- FePdSb6 (C2/m): r2SCAN meta-GGA calculated electronic band gap 0.0 eV
- ZnTiNb$_2$O$_8$ (#3): HSE06 hybrid DFT calculated electronic band gap 4.1 eV
- LaPdGeP (#129), (100) surface plane, 6.2-Å-thick slab: HSE06 hybrid DFT calculated electronic band gap 0.0 eV
- Cs$_3$TlI$_4$ (#166): r2SCAN meta-GGA calculated electronic band gap 3.4 eV
- Zr3GeO8 (I-42m): GW (G0W0 from r2SCAN) calculated electronic band gap 6.2 eV
- Bi$_2$CdO$_4$ (#166): r2SCAN+rVV10 calculated electronic band gap 2.5 eV
- RbMnRhCl$_6$ (#149): HSE06 hybrid DFT calculated electronic band gap 3.2 eV
- SnSb (#194): r2SCAN+rVV10 calculated electronic band gap 0.0 eV; vs experiment: SnSb (alloy, R-3m): band gap = 0 eV (metallic, no gap)
- Co$_3$FeS$_4$ (#215): HSE06 hybrid DFT calculated electronic band gap 0.4 eV
- BaMg3 (P63/mmc): DFT-LDA calculated electronic band gap 0.0 eV
- Ir$_4$Bi$_3$SbP$_4$ (#1): HSE06 hybrid DFT calculated electronic band gap 0.7 eV
- Hg$_2$Zn$_4$S$_5$Se (#160): DFT (PBEsol) calculated electronic band gap 0.5 eV
- HgInAlTe$_4$ (#82): HSE06 hybrid DFT calculated electronic band gap 1.8 eV
- LiSr$_2$Al(CN$_2$)$_4$ (#15): r2SCAN meta-GGA calculated electronic band gap 4.0 eV
- Ba$_3$Sr$_3$Bi$_2$N$_2$ (#194): r2SCAN+rVV10 calculated electronic band gap 1.0 eV
- ZnCN$_2$ (#166), [1$\bar{1}$00] axis strained uniaxially by +2%: TASK calculated electronic band gap 3.1 eV; vs experiment: unstrained ZnCN2 (I-42d): band gap = 4.32 eV (indirect gap)
- Fr$_2$Pd$_3$S$_4$ (#69): r2SCAN+rVV10 calculated electronic band gap 1.5 eV
- CaBi2O4 (R-3m): r2SCAN+rVV10 calculated electronic band gap 2.5 eV
- C5A3 (Ca$_5$Al$_6$O$_{14}$): HSE06 hybrid DFT calculated electronic band gap 6.0 eV
- Rb$_3$BiNp$_2$Se$_6$ (#12): HSE06 hybrid DFT calculated electronic band gap 2.1 eV
- EuV$_2$O$_2$F$_8$ (#2): HSE06 hybrid DFT calculated electronic band gap 0.2 eV
- SrPd$_2$Bi$_2$ (#129): HSE06 hybrid DFT calculated electronic band gap 0.0 eV; vs experiment: band gap = 0 eV (CaBe2Ge2 type, a metal, no gap)
- TlNp$_2$F$_8$ (#12): HSE06 hybrid DFT calculated electronic band gap 0.3 eV
- CsSrP (#129), with the lattice vectors of CsCaP: B3LYP calculated electronic band gap 2.6 eV